Calculated properties

| formula | space group | system | theory | remark | calculated band gap [eV] | measured |
|---|---|---|---|---|---|---|
| calcium metaplumbate | R3̄ | in the CaSnO₃ lattice | r²SCAN | - | 2.5 | - |
| SnLi₂GeSe₃S | Cm | +1.6% biaxial strain in (100), no Poisson relaxation | HSE06 | - | 2.2 | - |
| Ga₃InAsSb₃ | Amm2 | - | MN15 | doubtful: the k-mesh, or the interpolation on it, may be too coarse | 0.4 | - |
| AgCdCl₃ | P3̄1m | in the MgAgCl₃ lattice | HSE06 | - | 3.8 | - |
| LiInS2 | P3m1 | - | r2SCAN0 | - | 4.3 | LiInS2 (Pna21): band gap = 3.6 eV |
| Cu₂AgPt | P4mm | - | HSE06 | - | 0.0 | - |
| SnGe₄Te₄Se | R3m | - | HSE06 | - | 0.8 | - |
| Ge₂As₂Se₅ | P3̄m1 | - | HSE06 | - | 0.7 | - |
| Mo₂V₃ | R3̄m | at 12 gigapascals | mBEEF | - | 0.0 | - |
| RuO2 | C2/m | - | TASK | - | 0.0 | RuO2 (P42/mnm): band gap = 0 eV (a metal, no gap) |
| Hf₃Ba₄S₁₀ | I4/mmm | under +1.2% shear between [100] and [001] | r²SCAN | - | 1.0 | - |
| Al₂Ca₃As₄ | C2/c | - | DSH | - | 1.9 | - |
| Dy₂NdRb₃S₆ | C2/m | - | HSE06 | 4f levels left out | 3.2 | - |
| TmNa₃Cl₆ | R3̄ | - | HSE06 | 4f levels left out | 7.0 | - |
| CdAl4Sb4S | I-4 | - | HSE06 | - | 1.6 | - |
| VB₂F₈ | C2/m | - | HSE06+D3(BJ) | doubtful: the cells may be in different spin or electronic states, so their differences needn't come from the stated change | 5.1 | - |
| AuCs₄I₂Br | P2/m | - | HSE06 | - | 4.0 | - |
| ZnMg₄S₂Se₃ | Imm2 | biaxial ε∥ = +0.75%, (001) plane | HISS | - | 4.1 | - |
| Mg2NbO2F3 | Pmn21 | - | HSE06 | - | 2.4 | - |
| Rb2SrF2I2 | I4/mmm | - | GGA-PBEsol | - | 3.8 | - |
| Ag3VSe4 | P-43m | - | DD-PBE0 | - | 1.7 | - |
| Be2C | Fm-3m | - | r2SCAN+D4 | - | 1.5 | - |
| PdAuTe4 | C2/m | - | r2SCAN+rVV10 | - | 0.0 | - |
| Ba₂YRu₀.₅Ir₀.₅O₆ | Fm3̄m | disordered solid solution | HSE06 | - | 1.6 | - |
| IrPt₂Te₆ | P3̄m1 | without spin polarization | r2SCAN+rVV10 | - | 0.0 | - |
| PtSr₂H₆ | Cmce | - | HSE06 | - | 2.0 | - |
| Rb2CeSc2Se6 | C2/m | - | HSE06 | - | 1.9 | - |
| RbAuBi2 | P2/m | - | HSE06 | - | 0.0 | - |
| foordite (tin niobate) | - | -1.2% uniaxial deformation along [100] | DD-RSH-CAM | - | 2.8 | unstrained SnNb2O6 (C2/c): optical gap = 2.3 eV (powder, diffuse reflectance) |
| AlHg₂LiSe₄ | I4̄ | - | DD-RSH-CAM with spin-orbit coupling | - | 2.2 | - |
| SrCsH₂F | P4/mmm | at 1 gigapascals | DD-r2SCANH+SOC | - | 5.4 | - |
| RuSi₁₅C₁₆ | Cm | - | HSE06 | - | 2.2 | - |